| Crystal | Symmetry | Case | Theory | Bulk modulus [GPa] | lab value |
|---|---|---|---|---|---|
| NiCu5 | Cmmm, no. 65 | at 5 GPa | SevenNet-l3i5 (machine-learned potential) | 188 | - |
| Sc6Zr2Ag | P-62m, no. 189 | - | r²SCAN | 68 | - |
| CsSc3Te4 | R-3m, no. 166 | - | r²SCAN+rVV10 | 46 | - |
| MgTaN2 | P6_3/mmc, no. 194 | - | r²SCAN | 241 | - |
| Sr6Bi2SbP | P21/c | - | r²SCAN+rVV10 | 31 | - |
| AlSi2C2N | Cmc2_1, no. 36 | - | r²SCAN | 221 | - |
| Sr2Al(CO3)F5 | P2_1/c, no. 14 | - | r²SCAN | 67 | - |
| LiTi4N4 | I4/m, no. 87 | - | r²SCAN | 187 | - |
| Ga3AlP3N | R3m, no. 160 | - | GGA-PBEsol | 98 | - |
| cerium scandium borate (CeSc3(BO3)4) | R32, no. 155 | - | r²SCAN | 162 | - |
| Sc4Pt2AgAu | R-3m, no. 166 | - | r²SCAN | 126 | - |
| Sc3Nb2Ge3 | P63/mcm | - | r²SCAN | 123 | - |
| Pb11Ta5O26 | C2/m | - | r²SCAN | 134 | - |
| Na2Mg(CO3)2 | R-3, no. 148 | - | r²SCAN, Reuss's bound at 300 K | 64 | bulk modulus = 71.1 GPa (single crystal, synchrotron single-crystal XRD in a diamond-anvil cell to 13.7 GPa) |
| Sr7NbSi2N9 | P2_1/m, no. 11 | - | r²SCAN | 92 | - |
| MnP2O7 | P6_3/m, no. 176 | - | r²SCAN+U | 81 | - |
| HfZn2Ga | P4/mmm, no. 123 | - | r²SCAN | 118 | - |
| CuNiAsS2 | Cmc2_1, no. 36 | - | r²SCAN | 107 | - |
| Tb3Ni13B2 | P6/mmm | - | r²SCAN | 171 | - |
| Co2NiGaN | P4/mmm | - | r²SCAN | 218 | - |
| CaYCu4 | Imm2, no. 44 | - | r²SCAN | 74 | - |
| Sc4IrZn2Ga | R-3m, no. 166 | - | r²SCAN | 103 | - |
| Hf6Be2PbSi4Te2 | Cmmm, no. 65 | - | r²SCAN+rVV10 | 96 | - |
| rhenium ditelluride (ReTe2) | P-1, no. 2 | - | r²SCAN+rVV10 | 44 | - |